Simulation summary

| Formula | Symmetry | System | lab value | Theory | Remark | Result |
|---|---|---|---|---|---|---|
| ZnZr2Hf | P4/mmm, tetragonal | - | - | PBEsol with the coupling to phonons | - | Sommerfeld constant γ 18.71 mJ/(mol K²) |
| osarsite (OsAsS) | P2_1/c, monoclinic | - | density 10.03 g/cm³ (arsenopyrite type, 298 K, X-ray density) | r2SCAN meta-GGA | - | crystallographic density D_x 10.03 g cm⁻³; decomposition energy (negative if stable) -50 meV/atom; atomization energy per atom 5.09 eV/atom |
| RuCeSi | P4/nmm, tetragonal | - | band gap 0 eV (a metal, no gap) | r2SCAN meta-GGA | - | calculated band gap 0.00 eV |
| B2NP | Pmc2_1, orthorhombic | - | - | GGA-PBEsol | doubtful | ⟨ε_∞⟩ 9.824; mean κ_lat (T = 300 K) 149.1 W/m-K; orientation-averaged phonon thermal conductivity at room temperature for isotopically pure material 159.3 W/m-K; directionally averaged long-wavelength refractive index 3.134 |
| CaSb | P6_3/mmc, hexagonal | - | - | r2SCAN meta-GGA | - | net spin moment 0.00 μB/atom |
| Be-doped 4H-SiC (10^18 cm⁻³) grown at 1925 °C with an anion share of 1 | - | - | - | VASP (PBEsol with hybrid band edges) | - | E_A − E_V 0.608 eV; supersaturation of the dopant -0.0794 eV |
| Al2AsSb | R3m | - | - | GGA-PBE | - | lattice constant a 4.226 Å; cell parameter along the c axis 20.74 Å; crystallographic density D_x 3.892 g cm⁻³; avg. NN distance r_NN 2.540 Å |
| Al4Pt2Li | R-3m, rhombohedral | - | - | r2SCAN meta-GGA | - | second-highest principal plasma energy divided by the highest 1 |
| MgCuGa | P63/mmc | - | - | GGA-PBEsol | - | volume 15.5 Å³ per atom |
| silver chromium diselenide | R3m, rhombohedral | transition: Curie | - | PBE force theorem, Monte Carlo | - | Curie temperature T_C from force-theorem exchange parameters 131 K |
| arsenous acid | R-3, rhombohedral | - | - | r2SCAN+rVV10 | - | volume 10.2 Å³ per atom |
| La2PbS4 | Pnma, orthorhombic | - | - | HSE06 with spin-orbit coupling | - | offset of the lowest direct bandgap above the fundamental bandgap (HSE06 hybrid functional with spin–orbit interaction) 0.06 eV; HSE06 energy gap without minus with spin-orbit interaction 0.27 eV |
| RhAsTe | P2_13, cubic | temperature: 300, grain: 50 | - | Boltzmann equation in PET-MAD (on a structure that the potential relaxed and DFT didn't) | - | average lattice thermal conductivity at room temperature from the Boltzmann transport equation with a machine-learned potential 19.10 W/m-K; lattice thermal conductivity along the most conductive direction at room temperature from the Boltzmann transport equation with a machine-learned potential 19.10 W/m-K; lowest directional lattice thermal conductivity at room temperature from the Boltzmann transport equation with a machine-learning interatomic potential 19.1 W/m-K; κ_L,max/κ_L,min at room temperature (MLIP, BTE) 1.00; isotropic average of κ_l at room temperature in the absence of isotopic disorder (MLFF-based Boltzmann transport calculation) 19.80 W/m-K; MLIP-BTE average phonon linewidth normalized by frequency at room temperature 0.2 % |
| AlB2-type NbB2 | P6/mmm | +1% uniaxial strain along [0001], other dimensions held | - | MACE-MPA-0 (machine-learned potential) | - | lowest zone-center optical phonon frequency (negative if imaginary) 347.0 cm⁻¹ |
| lithium | Im-3m, cubic | under biaxial strain of -4.5% in the (001) plane | - | GGA-PBEsol | - | basal-plane ρλ 9.424 10⁻¹⁶ Ω m²; out-of-plane (c-axis) ρλ product 9.460 10⁻¹⁶ Ω m²; strain energy 0.047 meV/atom; mean biaxial stress (tension positive) 0.152 GPa |
| Au3La3Sb4 | I-43d, cubic | compare: elements | - | GGA-PBE | - | equilibrium volume V_0 (GGA-PBE) 26.84 Å³ per atom; formation energy ΔE_f at the Perdew–Burke–Ernzerhof level -0.963 eV/atom |
| Ca2Pt3O8 | R-3m | - | volume 13.13 Å³/atom (diffraction) | SevenNet-0 (machine-learned potential) | - | volume 13.7 Å³ per atom |
| Ga2ScN3 | I-4m2 | - | - | GGA-PBEsol | - | calculated band gap 1.88 eV |
| ordered Rb0.5K0.5Cu2Si | P-6m2, hexagonal | - | - | r2SCAN meta-GGA | - | intrinsic resistivity at 300 K 21.1 μΩ cm |
| In3Zr | I4/mmm, tetragonal | - | - | r2SCAN meta-GGA | - | square root of the Fermi-surface average of v_F² 7.19 10⁵ m/s; intermediate plasma frequency ω_p normalized to the smallest ω_p 1.5 |
| ordered PbS0.25Se0.5Te0.25 | C2/m, monoclinic | +2% axial strain along [010] at fixed cross-section | - | GGA-PBE | - | calculated minimum direct band gap 0.433 eV |
| ordered Ta2Mo0.5W0.5Co | P4/mmm, tetragonal | superlattice, 1/1 stacking | - | GGA-PBE | - | crystallographic density D_x 14.72 g cm⁻³; avg. NN distance r_NN 2.737 Å; lattice constant a 4.471 Å; cell parameter along the c axis 6.326 Å; mean Mo–neighbor distance (8 nearest neighbors) 2.736 Å; mean W–neighbor distance (8 nearest neighbors) 2.741 Å |
| HgSrO2 | R-3m, rhombohedral | +1.5% (0001) biaxial strain, out-of-plane dimension fixed | - | GGA-PBEsol | - | calculated minimum direct band gap 2.911 eV |
| UNa2F8 | I4/mmm, tetragonal | - | - | r2SCAN meta-GGA | - | crystallographic density D_x 4.58 g cm⁻³; decomposition energy (negative if stable) -55 meV/atom; atomization energy per atom 4.68 eV/atom |
| palladium sulfate | C2/c, monoclinic | - | - | HSE06 hybrid DFT | - | calculated minimum direct energy gap 3.16 eV |
| Ba2HfSbO6 | R3m | gap: G0W0, wavelength: 589, thickness: 500 | - | r2SCAN with independent particles and G0W0's gap | - | spread in the absorption edge across light polarizations 0.00 eV; absorption coefficient at 589 nm 0.00 per μm; ion-clamped dielectric constant within the independent-particle approximation (IPA) 4.28; Abbe number 24.3 |
| Be3NiCo | P2/m, monoclinic | - | - | r2SCAN meta-GGA | - | calculated band gap 0.00 eV |
| Ni2Ce | Fd-3m, cubic | - | - | r2SCAN meta-GGA | - | enthalpy of formation -0.31 eV/atom |
| lead zinc vanadate hydroxide | P2_12_12_1, orthorhombic | - | - | r2SCAN+rVV10 | - | pressure dependence of the mean index of refraction d⟨n⟩/dP 8.39 10⁻³ per GPa; maximum stress-optic coefficient 8.89 per TPa; maximum M_2 (longitudinal acoustic mode) 11.7 10⁻¹⁵ s³/kg; Brillouin figure (n⁷p²/ρv)_max 514.8 10⁻⁹ m² s/kg |
| ordered Sc0.5Al0.5N | P-4m2, tetragonal | at the lattice parameters of GaAlN2 | - | GW (G0W0@PBE) | - | calculated band gap 3.05 eV |
| ThGeTe | I4/mmm | - | - | r2SCAN meta-GGA | - | net spin moment 0.00 μB/atom |
| LiCu2P | Fm-3m | - | - | r2SCAN meta-GGA | - | crystallographic density D_x 5.88 g cm⁻³; atomization energy per atom 3.42 eV/atom; electronic DOS g(E_F) 0.033 per eV per atom |